Simulation summary

formula  space group  case  measured  theory  result
TlHg₂AlCl₄  P1  -  -  r²SCAN+rVV10  mean atomic volume 28.4 A^3/atom
LaRhPdIn₂  P4/nmm  -  -  r²SCAN  number of 4d electrons per rhodium atom in filled states 8.4; centroid of the occupied Rh 4d PDOS (E_F = 0) -2.29 eV; number of 5s electrons per indium atom in filled states 1.1; centroid of the occupied In 5s PDOS (E_F = 0) -5.92 eV; number of 5p electrons per indium atom in filled states 2.0; centroid of the occupied In 5p PDOS (E_F = 0) -2.59 eV
NiPdAuSn  F-43m  -  -  r²SCAN  imaginary dielectric function ε_2 (interband only) at 3 eV 9.8; imaginary dielectric function ε_2 (interband only) at 5 eV 6.9
Ni2P  Fm-3m  -  -  r²SCAN  R at λ = 450 nm 43 %; R at λ = 550 nm 40 %; R at λ = 633 nm 50 %; R at λ = 650 nm 53 %
SrNi₂Ir₃  P6/mmm  -  -  r²SCAN  optical dielectric constant (real part, 633 nm) -8.2; imaginary permittivity ε″ at 633 nm 30
Ba₂Ho(BO₃)₂Cl  P2₁/m  -  -  r²SCAN  d_NN(B–O) 1.35 angstrom; d_NN(Ho–O) 2.24 angstrom; d_NN(Ba–O) 2.63 angstrom; d_NN(Ba–Cl) 3.17 angstrom
Bi₂(SeO₃)₂(SeO₄)  C2/c  -  -  r²SCAN  root-mean-square displacement of bismuth atoms along a at 298 K 0.133 angstrom; r.m.s. amplitude of vibration of bismuth parallel to the b axis at 298 K 0.114 angstrom; u_rms of Bi along c at 298 K 0.104 angstrom; root-mean-square displacement of selenium atoms along a at 298 K 0.113 angstrom; r.m.s. amplitude of vibration of selenium parallel to the b axis at 298 K 0.116 angstrom; u_rms of Se along c at 298 K 0.106 angstrom
LaPd₂  P6/mmm  -  -  r²SCAN  R at λ = 450 nm 51 %; R at λ = 550 nm 54 %; R at λ = 633 nm 48 %; R at λ = 650 nm 48 %
NiNb₄  C2/m  -  -  r²SCAN  N(E) within ~0.2 eV of E_F 0.920 states/eV per atom
Y₂Pd₅Ga₄  Fmmm  -  -  r²SCAN  imaginary dielectric function ε_2 (interband only) at 0.5 eV 99; imaginary dielectric function ε_2 (interband only) at 0.75 eV 62; imaginary dielectric function ε_2 (interband only) at 1 eV 26; imaginary dielectric function ε_2 (interband only) at 1.25 eV 19; imaginary dielectric function ε_2 (interband only) at 1.5 eV 16; imaginary dielectric function ε_2 (interband only) at 2 eV 11
Ni₂MnS₄  Imma  -  -  r²SCAN  principal EFG component V_zz at the Mn site 0.43 ×10²¹ V/m²; η_Q(Mn) 0.38; size of the Mn NMR quadrupolar coupling C_Q 3.39 MHz; highest NQR transition frequency for Mn 0.991 MHz
Ga₃Al₅As₈  P3m1  -  -  HSE06  theoretical energy gap 1.71 eV
SrAg₅  F-43m  -  SrAg5 (P6/mmm): volume 21.29 Å³/atom (diffraction)  PBEsol+D3(BJ)  mean atomic volume 19.0 A^3/atom
Zr₃S₂Se₂Te₂  C2/m  -  -  HSE06+D3(BJ)  formation energy per atom -1.46 eV atom⁻¹
2H-SnS2  P-3m1  -  refractive index 2.85 (in the basal plane), electronic permittivity 7.6 (in the basal plane), size of the birefringence 0.69 (CdI2 type, single crystal, at 690 nm)  r²SCAN+rVV10 shifted to the HSE06 gap  n(0) 2.64; electronic part of the relative permittivity (ε_el) 6.98; optical constant n at 589 nm 2.84; long-wavelength birefringence 0.122; birefringence at 589 nm 0.105; lowest photon energy with direct absorption coefficient α_dir ≥ 1 μm⁻¹ 2.77 eV
wurtzite GaN  P6₃mc  pair made of a Mn-for-Ga substitution and an Al-for-Ga substitution  -  HSE06  net magnetic moment of the defect with charge +2 2 Bohr magnetons; net magnetic moment of the defect with charge +1 3 Bohr magnetons; net magnetic moment of the defect with charge 0 4 Bohr magnetons; net magnetic moment of the defect with charge -1 5 Bohr magnetons